DFT results

In3BN4 (P-6m2, hexagonal) was studied in RPA@r2SCAN, where its ΔE_f equals 0.56 eV atom⁻¹.
Within r2SCAN+rVV10, Li2SrSnSe4 (I-42m) is found to have a ΔE_f of -1.32 eV atom⁻¹.
Ge2SnTe4 (C2/m) was studied in HSE, where its ΔE_f equals -0.06 eV atom⁻¹.
Within r2SCAN+U, Sr4NiO6 (R-3c, rhombohedral) is found to have a ΔE_f of -2.50 eV atom⁻¹.
Within RPA@r2SCAN, LaPdTe (P-6m2, hexagonal) is found to have a ΔE_f of -1.24 eV atom⁻¹.
Within revTPSS, KTaO3 (Pm-3m) is found to have a ΔE_f of -2.66 eV atom⁻¹. Experimentally, it has a formation enthalpy of -1408 kJ/mol (perovskite, powder, calorimetry).
Within r²SCAN, YAg2Sb (P63/mmc, hexagonal) is found to have a ΔE_f of -0.47 eV atom⁻¹.
Within r2SCAN+U, NaMnCm3Ti3O12 (P1, triclinic) is found to have a ΔE_f of -3.25 eV atom⁻¹.
Within r²SCAN, La2CrC2 (P42/mnm, tetragonal) is found to have a ΔE_f of -0.10 eV atom⁻¹.
LaTm4OsTe4 (Cm, monoclinic) was studied in r2SCAN+rVV10, where its ΔE_f equals -1.29 eV atom⁻¹.
MgHf3Zn4 (Pmmm, orthorhombic) was studied in r²SCAN, where its ΔE_f equals -0.19 eV atom⁻¹.
BaSrCa4 (P2/m, monoclinic) was studied in r²SCAN, where its ΔE_f equals 0.03 eV atom⁻¹.
Ru3RhSn8 (P422, tetragonal) was studied in GGA-PBEsol, where its ΔE_f equals -0.26 eV atom⁻¹.
Within r2SCAN+D3(BJ), CsRb3K2As2 (P3m1) (remark: doubtful: it includes the strain energy of another functional's geometry) is found to have a ΔE_f of -0.46 eV atom⁻¹.
Cs3Cu5Mg3F24 (Cm, monoclinic) was studied in r2SCAN+U, where its ΔE_f equals -2.48 eV atom⁻¹.
Mn2Nb2O7 (C2/m) was studied in r2SCAN+U, where its ΔE_f equals -2.67 eV atom⁻¹.